| Crystal | Space group | Method | Average volume per atom [A^3/atom] | measured |
|---|---|---|---|---|
| Mn3FeB4 | Pm | r2SCAN meta-GGA | 8.3 | - |
| LiPt2 | Fd-3m | DFT (PBEsol) | 16.5 | volume 18.29 Å³/atom (diffraction) |
| Sr2CoH5 | P4/nmm | r2SCAN meta-GGA | 12.8 | - |
| BaCu2O2 | I41/amd | r2SCAN meta-GGA | 16.5 | volume 16.48 Å³/atom (diffraction) |